{"compound": "Ni4Zn3Al", "space_group": "I4/mmm, tetragonal", "system": "under an applied pressure of 5 GPa", "method": "r2SCAN", "volume [Å³/atom]": 11}
{"compound": "TaNb2TiN4", "space_group": "P3m1, trigonal", "method": "N12", "density of electronic states g(E) within roughly 0.2 eV on either side of the Fermi level [states/eV per atom]": 0.375}
{"compound": "W2Ir3B5", "space_group": "Imm2, orthorhombic", "system": "Ir-193 Moessbauer spectrometry", "method": "r2SCAN", "average isomer shift relative to Ir metal [mm/s]": 0.04}
{"compound": "CaLu2AlO", "space_group": "P4/mmm, tetragonal", "method": "PBEsol", "basal-plane resistivity scaling figure of merit (ρ0λ) [10⁻¹⁶ Ω m²]": 17.76, "c-axis resistivity–mean free path product [10⁻¹⁶ Ω m²]": 22.59, "isotropic Poisson ratio (VRH)": 0.212, "polycrystalline longitudinal elastic wave velocity vl [km/s]": 4.674, "polycrystalline transverse sound velocity [km/s]": 2.825, "θD from the mean sound velocity [K]": 345.2}
{"compound": "CuCrSe2", "space_group": "R3m", "system": "at 15 GPa", "method": "MACE-MPA-0 (machine-learned potential)", "remark": "without LO-TO splitting", "highest Γ-point phonon frequency [1/cm]": 314}
{"compound": "NiPd", "space_group": "C2/m, monoclinic", "method": "PBEsol", "current-weighted electron mean free path at 300 K [nm]": 61, "spin polarisation of the current towards the majority spin [%]": 85}
{"compound": "AgGaTeS", "space_group": "Cc", "method": "r²SCAN+rVV10 shifted to the HSE06 gap", "n(589 nm) nearly ⊥ ab": 3.10, "index of refraction at 589 nm along a principal axis tilted 6° from a": 3.21, "refractive index for 589 nm light polarised parallel to the b-axis": 3.22}
{"compound": "YScCo2Ga", "space_group": "Imm2, orthorhombic", "method": "r2SCAN", "remark": "metallic, and in good metals electrons carry most of the heat", "Pugh's ratio B/G": 2.70, "longitudinal wave velocity [km/s]": 4.82, "shear wave velocity [km/s]": 2.40, "mean sound velocity vm [km/s]": 2.69, "Debye temperature θD [K]": 311, "minimum lattice contribution to the thermal conductivity [W m⁻¹ K⁻¹]": 0.81}
{"compound": "GeF2", "space_group": "P2_12_12_1, orthorhombic", "method": "GW (G₀W₀@r²SCAN)", "theoretical smallest direct gap [eV]": 7.19, "quasi-particle pole strength at the valence band top": 0.81, "quasiparticle residue at the bottom of the conduction band": 0.83, "theoretical fundamental gap including spin–orbit effects [eV]": 6.82, "theoretical spin-orbit-corrected direct band-gap energy [eV]": 7.16}
{"compound": "zinc-blende GeSi", "space_group": "F-43m", "system": "Er on Si's site, in the growth that favours it most", "method": "r²SCAN with HSE06 band edges", "formation energy at the VBM for charge state 0 [eV]": 3.59, "formation energy at the VBM for charge state -1 [eV]": 4.14}
{"compound": "P213 CoSi(110) on I-42d AgInS2(101)", "method": "r²SCAN+rVV10", "minimum distance across the interface d_min [Å]": 2.11, "interfacial dipole [eV]": 0.134}
{"compound": "YbPO4", "space_group": "I41/amd", "observed": "bulk modulus 150 GPa (powder, high-pressure X-ray diffraction)", "method": "r2SCAN", "logarithmic volume derivative of the magnetic moment": 0.02, "hydrostatic bulk modulus [GPa]": 151}
{"compound": "GeSe2", "space_group": "P-3m1, trigonal", "observed": "GeSe2 (amorphous, glass): optical gap 2.24 eV (approximate)", "method": "HSE06+D3", "theoretical energy band gap [eV]": 0.3}
{"compound": "BaMgBiH", "space_group": "P4/nmm", "method": "r2SCAN", "effective mass of electrons [mₑ]": 0.34}
{"compound": "tetragonal AlInAs2 (100) [zincblende (110)] on a tetragonal CuInSe2 (110) substrate", "method": "r²SCAN+rVV10", "work per unit area to separate the interface into two free surfaces [J m-2]": 1.45, "minimum distance across the interface d_min [Å]": 2.35, "interfacial dipole [eV]": 0.0196}
{"compound": "K3Mo2Br9", "space_group": "P6_3/m, hexagonal", "method": "r²SCAN+U+rVV10", "energy above hull (E_hull) [meV atom⁻¹]": 0.0, "ρ_calc [g/cc]": 3.90}
{"compound": "C21H15BrOS", "space_group": "P-1, triclinic", "method": "r²SCAN+rVV10", "absolute value of eQV_zz/h at the sulfur nucleus [MHz]": 45.4, "highest-frequency S NQR line [MHz]": 24.2, "main component Vzz of the EFG tensor at Br [×10²¹ V/m²]": 72.2, "electric field gradient asymmetry η at the bromine nucleus": 0.09, "absolute value of eQV_zz/h at the bromine nucleus [MHz]": 539, "highest-frequency Br NQR line [MHz]": 270}
{"compound": "Pd2Cu4Ag", "space_group": "Cm", "method": "PBEsol", "volume [Å³/atom]": 13}
{"compound": "Ruddlesden-Popper Ba2ZrO4", "method": "r2SCAN", "5p-projected electron count per Ba site in the occupied bands": 5.9, "occupied Ba 5p band centre relative to the VBM [eV]": -10.73, "4d-projected electron count per Zr site in the occupied bands": 1.9, "occupied Zr 4d band centre relative to the VBM [eV]": -2.62, "2p-projected electron count per O site in the occupied bands": 5.2, "occupied O 2p band centre relative to the VBM [eV]": -1.43}
{"compound": "MgRh2Ga", "space_group": "P4/mmm", "system": "neutral Ga vacancy", "method": "r2SCAN", "total magnetic moment difference (cell with one vacancy minus perfect cell) [μB]": 0.00}
{"compound": "BaLaNS", "space_group": "Pca2_1, orthorhombic", "method": "HSE06", "theoretical energy band gap [eV]": 2.2}
{"compound": "Pd on a SiGe (110) substrate", "method": "r2SCAN", "interface energy [J m-2]": -3.29}
{"compound": "Sc2NiSi2", "space_group": "C2/m, monoclinic", "method": "r2SCAN", "partial DOS of Sc 3d states at EF per eV and Sc atom": 0.57, "partial DOS of Ni 3d states at EF per eV and Ni atom": 0.41, "partial DOS of Si 3p states at EF per eV and Si atom": 0.19}
{"compound": "Cs2Mg2CuAgSe4", "space_group": "C2/m, monoclinic", "method": "PET-OMat-S (machine-learned potential)", "bulk modulus K [GPa]": 17}
{"compound": "KRuF6", "space_group": "P312, trigonal", "method": "HSE06", "E_form [eV per atom]": -2.3}
{"compound": "ZnNb4Te8", "space_group": "F-43m, cubic", "method": "r²SCAN+rVV10", "Pugh's ratio B/G": 1.73, "longitudinal wave velocity [km/s]": 3.87, "shear wave velocity [km/s]": 2.21, "mean sound velocity vm [km/s]": 2.46, "Debye temperature θD [K]": 244, "minimum lattice contribution to the thermal conductivity [W m⁻¹ K⁻¹]": 0.51}
{"compound": "V6Si5", "space_group": "Ibam, orthorhombic", "method": "r2SCAN", "spin wave (SW) bandwidth WSW [meV]": 170}
{"compound": "Nb6FeSn", "space_group": "Pm-3, cubic", "method": "r2SCAN", "remark": "metallic, and in good metals electrons carry most of the heat", "Pugh's ratio B/G": 2.25, "longitudinal wave velocity [km/s]": 5.62, "shear wave velocity [km/s]": 2.97, "mean sound velocity vm [km/s]": 3.32, "Debye temperature θD [K]": 379, "minimum lattice contribution to the thermal conductivity [W m⁻¹ K⁻¹]": 0.95}
{"compound": "Ba2LaMoO6", "space_group": "C2/m, monoclinic", "method": "r²SCAN+U and HSE06", "highest infrared-active longitudinal optical mode frequency [1/cm]": 718}
{"compound": "Hf2TiZr6Ag3", "space_group": "Cmmm, orthorhombic", "system": "(001) in-plane biaxial strain of +3%, no out-of-plane cell relaxation", "method": "PBEsol", "remark": "without LO-TO splitting", "highest Γ-point phonon frequency [1/cm]": 191}
{"compound": "Rb2YPuS4", "space_group": "P2/m, monoclinic", "method": "r²SCAN+rVV10", "E_form [eV per atom]": -2.1}
{"compound": "SrRhBe", "space_group": "P4/nmm", "method": "vdW-DF3-opt2", "E_form [eV per atom]": -0.4}